Calculated properties

Rb3Y4Cu6O4I13 (Pmma) by r²SCAN → cell volume per atom 31 A^3/atom
fergusonite LaNbO4 (C2/c) by PBEsol → cell volume per atom 14 A^3/atom [measured: volume = 13.95 Å³/atom (diffraction)]
Ga₂Pd₄La₃ (#12) by r²SCAN → cell volume per atom 22 A^3/atom
ZrBa₂Li₂S₅ (#12), -1% biaxial strain in the (001) plane by WC → cell volume per atom 23 A^3/atom
Ga₂CaSb₂ (#166) by r²SCAN+rVV10 → cell volume per atom 28 A^3/atom
Pd₅Pt₂ (#12), -1% biaxial strain in the (001) plane by PBEsol → cell volume per atom 15 A^3/atom
CoNiAsO₆ (#163) by r²SCAN → cell volume per atom 9 A^3/atom
Ba9BiAs2O3 (P-3m1) by PBEsol → cell volume per atom 29 A^3/atom
NiPt₂Ti₃Si₃ (#156) by r²SCAN → cell volume per atom 16 A^3/atom
K₃Bi₂B₃O₉ (#14) by r²SCANh → cell volume per atom 16 A^3/atom
Hf2CTe (R-3m) by PBEsol → cell volume per atom 17 A^3/atom
SnCd₂GeP₃As (#1) by PBEsol → cell volume per atom 24 A^3/atom
CaMg (#221) by MS-B86bl → cell volume per atom 33 A^3/atom
Mg5AgIn (P4/mmm) by PBEsol → cell volume per atom 22 A^3/atom
AuAsTe2 (P2) by r²SCAN+rVV10 → cell volume per atom 30 A^3/atom
NiRu₇ (#47) by PBEsol → cell volume per atom 13 A^3/atom
TaPdBO₆ (#14) by r²SCAN → cell volume per atom 11 A^3/atom
ScCoBi7 (P3m1) by r²SCAN+rVV10 → cell volume per atom 30 A^3/atom
Na2CdBr4 (Cmmm), -0.75% uniaxial strain along [001] by PBEsol → cell volume per atom 29 A^3/atom
CaInMoF6 (P-31c) by r²SCAN+U → cell volume per atom 18 A^3/atom
Ca4AsTe2Cl (I4/mmm) by PET-OMAD-S (machine-learned potential) → cell volume per atom 29 A^3/atom
Co₂NbSi (#225) by SCAN → cell volume per atom 13 A^3/atom
Y₂SiGe (#38), 3 + 3 superlattice by PBEsol → cell volume per atom 22 A^3/atom
Ta3Mo7 (C2/m) by r²SCAN → cell volume per atom 16 A^3/atom
CmTe₂ (#129) by r²SCAN+rVV10 → cell volume per atom 30 A^3/atom
AlN (R3m) by N12 → cell volume per atom 10 A^3/atom [measured: AlN (P63mc): volume = 10.43 Å³/atom (diffraction)]
InZn₅Sc₆ (#71) by r²SCAN → cell volume per atom 19 A^3/atom
SrTiₓRu₁₋ₓO₃ (x = 0.25) (#221), configurationally random alloy by r²SCAN → cell volume per atom 12 A^3/atom
Pd₃Rh (#59) by PBEsol → cell volume per atom 14 A^3/atom
ZnIr₃ (#139) by PBEsol → cell volume per atom 14 A^3/atom
Al₄Ag (#166) by AM05 → cell volume per atom 16 A^3/atom
ScTeSe (#1) by HSE03 → cell volume per atom 24 A^3/atom